Calculated properties

According to HSE06 hybrid DFT, tetragonal CoNi (P4/nmm, #129) has a net magnetization of 1.34 μB per atom. In the lab, CoNi (alloy, Fm-3m) shows a saturation moment per atom of 1.235 μB (magnetic induction).

According to r2SCAN meta-GGA, tetragonal BaRh<sub>2</sub>Ge<sub>2</sub> (I4/mmm, #139) has a cell volume per atom of 21.4 Å^3/atom.

According to r2SCAN meta-GGA, CdSiN2 (Pna21) (remark: signs depend on the cell's orientation) has an ionic contribution to the Pockels coefficient r<sub>13</sub> of -0.44 pm/V, an ionic contribution to the Pockels coefficient r<sub>42</sub> of -0.15 pm/V, an ionic contribution to the Pockels coefficient r<sub>33</sub> of 0.39 pm/V, an ionic contribution to the Pockels coefficient r<sub>51</sub> of -0.19 pm/V and an ionic contribution to the Pockels coefficient r<sub>23</sub> of -0.43 pm/V.

At the r2SCAN+rVV10 level, monoclinic C<sub>3</sub>H<sub>7</sub>ClFN (P2<sub>1</sub>/c, #14) shows an enthalpy of formation of -0.41 eV atom⁻¹.

At the r2SCAN meta-GGA level, monoclinic Cs<sub>2</sub>IrTe<sub>3</sub>O<sub>12</sub> (C2/m, #12) (at 600 K) shows a median mean free path of heat carriers of 14 nm, a median heat-carrier speed of 2.8 km s⁻¹ and a median heat-carrier lifetime of 5.9 ps.

According to r2SCAN meta-GGA, orthorhombic Tl<sub>2</sub>SrO<sub>4</sub> (Pnma, #62) has a bulk-to-shear modulus ratio of 2.63, a longitudinal acoustic velocity of 4.39 km s⁻¹, a transverse elastic wave velocity v<sub>t</sub> of 2.21 km s⁻¹, an average speed of sound of 2.47 km s⁻¹, a T<sub>D</sub> of 302 K and a minimal lattice thermal conductivity (k<sub>min</sub>) of 0.82 W/(m·K).

According to r2SCAN meta-GGA, tetragonal Pd<sub>12</sub>CuZn<sub>3</sub> (P4/mmm, #123) has a bare Drude plasma energy of 5.55 eV, a lowest of the three principal unscreened plasma energies of 5.36 eV, a −ε′/ε″ (633 nm) of 0.60, a percentage of solar radiation absorbed by an opaque slab of 29 %, a daylight transmittance of a 10 nm film of 25 % and a hyperbolic bandwidth of 0.00 eV.

According to r2SCAN+rVV10, orthorhombic Ge<sub>2</sub>S<sub>3</sub>F<sub>2</sub> (Pnma, #62) has a cell volume per atom of 20.8 Å^3/atom.

At the r2SCAN with HSE06 band edges level, Nb at the Zr position in wurtsalt ZnZrN<sub>2</sub> (P3m1, #156) (remark: further charges may be stable) shows a (0/+1) thermodynamic transition level above the valence band edge of 2.30 eV and a (-1/0) thermodynamic transition level above the valence band edge of 2.62 eV.

According to GGA-PBEsol, monoclinic Sn<sub>2</sub>GeSi (C2/m, #12) has a unit cell dimension a of 7.381 Å, a b of 4.262 Å, a unit-cell edge length c of 14.33 Å, a density ρ of 5.059 g cm⁻³, an average nearest-neighbor distance of 2.598 Å and an average distance from Si to its 4 nearest neighbors of 2.554 Å.

At the r2SCAN+U level, monoclinic EuNiF<sub>5</sub> (C2/c, #15) shows a VB1–VB2 splitting in the spin channel of the VBM of 0.00 eV.

According to r2SCAN+rVV10, Pm-3m ScAl3(110) on P63/mmc LiO(10-10) (remark: this method failed a lab check: work of separation) has a work of separation of 4.38 J m⁻².

At the r2SCAN meta-GGA level, a CoAl/Si(100) stack shows an interfacial energy of 1.01 J m⁻².

At the r2SCAN+U level, triclinic NbV<sub>2</sub>O<sub>6</sub> (P1, #1) shows a bulk modulus B of 150 GPa.

At the r2SCAN meta-GGA level, YCuZn (P-62m) shows a R at λ = 450 nm of 55 %, a R at λ = 550 nm of 51 %, a R at λ = 633 nm of 47 % and a R at λ = 650 nm of 48 %.

According to r2SCAN meta-GGA, monoclinic Ca<sub>4</sub>TeSIBr (P2/m, #10) has an average distance from I to its 6 nearest neighbors of 3.150 Å and an average distance from Br to its 6 nearest neighbors of 3.341 Å.

According to HSE06 hybrid DFT, monoclinic MgHf<sub>4</sub>Se<sub>8</sub> (C2/m, #12) has a calculated band-gap energy of 0.00 eV.

At the r2SCAN meta-GGA level, MgIrTaO6 (P42nm) shows a second-order elastic constant C<sub>11</sub> of 262 GPa, a second-order elastic constant C<sub>12</sub> of 180 GPa, a second-order elastic constant C<sub>13</sub> of 143 GPa, a second-order elastic constant C<sub>33</sub> of 363 GPa, a second-order elastic constant C<sub>44</sub> of 103 GPa and a second-order elastic constant C<sub>66</sub> of 194 GPa.

At the r2SCAN+U level, NiSiF6 (#148) shows a cell volume per atom of 10.8 Å^3/atom.

According to r2SCAN+rVV10, tetragonal Cu<sub>2</sub>FeInTe<sub>4</sub> (I-4, #82) has a second-order elastic constant C<sub>11</sub> of 71.8 GPa, a second-order elastic constant C<sub>12</sub> of 46.9 GPa, a second-order elastic constant C<sub>13</sub> of 47.0 GPa, a second-order elastic constant C<sub>33</sub> of 70.9 GPa, a second-order elastic constant C<sub>44</sub> of 24.9 GPa and a second-order elastic constant C<sub>66</sub> of 25.0 GPa.

At the r2SCAN meta-GGA level, a neutral O interstitial in cubic BaW<sub>4</sub>O<sub>12</sub> (Im-3m, #229) (34-atom cell) shows a largest displacement of a host atom of 0.034 Å.

At the r2SCAN meta-GGA level, orthorhombic Sr<sub>5</sub>Pb<sub>3</sub>F (Fmmm, #69) shows a unit cell dimension a of 12.34 Å, a b of 12.34 Å and a unit-cell edge length c of 15.95 Å.

According to DD-RSH-CAM, an Y interstitial in CaFe2O4-type SrY<sub>2</sub>O<sub>4</sub> has a (-2/0) thermodynamic transition level above the valence band edge of 6.57 eV, a (-2/0) thermodynamic transition level below the conduction band edge of 0.24 eV, a (-3/-2) thermodynamic transition level above the valence band edge of 6.77 eV and a (-3/-2) thermodynamic transition level below the conduction band edge of 0.04 eV.

According to HSE06 hybrid DFT, a (100) slab of monoclinic HfTi<sub>4</sub>MoN<sub>6</sub> (C2/m, #12) (4.5 Å film) has an E<sub>vac</sub> − E<sub>F</sub> of 3.49 eV.

At the r2SCAN meta-GGA level, Hf8Si (I4/mmm) shows a real permittivity ε′ at 633 nm of -5.4 and an ε″(633 nm) of 19.

At the r2SCAN meta-GGA level, trigonal AlPaTiO<sub>6</sub> (P-31c, #163) shows an in-plane (ab) hole effective mass of 5.7 m₀ and a c-axis hole mass m<sub>h</sub>,c of 1.6 m₀.

According to r2SCAN+rVV10, monoclinic Cs<sub>2</sub>Li<sub>2</sub>PaSe<sub>4</sub> (C2/m, #12) has a second-order elastic constant C<sub>46</sub> of 1.6 GPa.

At the r2SCAN meta-GGA level, a-WNbB (atomic ratio W:Nb:B = 70:12:18) (remark: a learned potential made the glass; this method failed its lab check) shows a κ<sub>tot</sub> at 600 K of 10.1 W/(m·K).

According to r2SCAN+rVV10 with HSE06 band edges, a vacancy on the In sublattice in monoclinic Na<sub>3</sub>Tm<sub>2</sub>InSe<sub>6</sub> (C2/m, #12) (remark: further charges may be stable) has a number of unpaired electrons (q = +3) of 0.00, a number of unpaired electrons (q = +2) of 1, a number of unpaired electrons (q = +1) of 0.00, a number of unpaired electrons (q = -2) of 1 and a number of unpaired electrons (q = -3) of 0.00.

According to RPBE, a (110) slab of cubic Co<sub>2</sub>MnGe (Fm-3m, #225) (slab: large) has an adsorption energy of atomic hydrogen at the GGA-RPBE level of -0.75 eV, an adsorption energy of atomic nitrogen at the GGA-RPBE level of -0.73 eV and a hydrogen adsorption energy minus nitrogen adsorption energy calculated with the RPBE functional of -0.02 eV.

According to HSE06 hybrid DFT, NaAuS (C2/m) (temperature: 300) has a phonon thermal conductivity in the direction of highest conductivity at 300 K from HSE06 Boltzmann transport calculations of 2.01 W/(m·K), an orientation-averaged phonon thermal conductivity at 300 K excluding phonon-isotope scattering (BTE with the HSE06 hybrid functional) of 1.30 W/(m·K), a relative contribution of four-phonon processes to the scattering of heat-carrying modes at 300 K, from the Boltzmann transport equation with HSE06 of 20.0 %, a Λ at κ<sub>cum</sub>/κ<sub>L</sub> = 0.5 (HSE06 phonon BTE, 300 K) of 12.1 nm, a κ<sub>L</sub> along a at 300 K (HSE06, BTE) of 0.93 W/(m·K) and a lattice thermal conductivity along the b axis at 300 K from the Boltzmann transport equation with HSE06 of 0.98 W/(m·K).

According to GGA-PBEsol, monoclinic CrTe<sub>2</sub> (C2/m, #12) (spins 120° spiral) (remark: doubtful) has a relative energy (ferromagnetic start = 0) of 48.58 meV per Cr atom.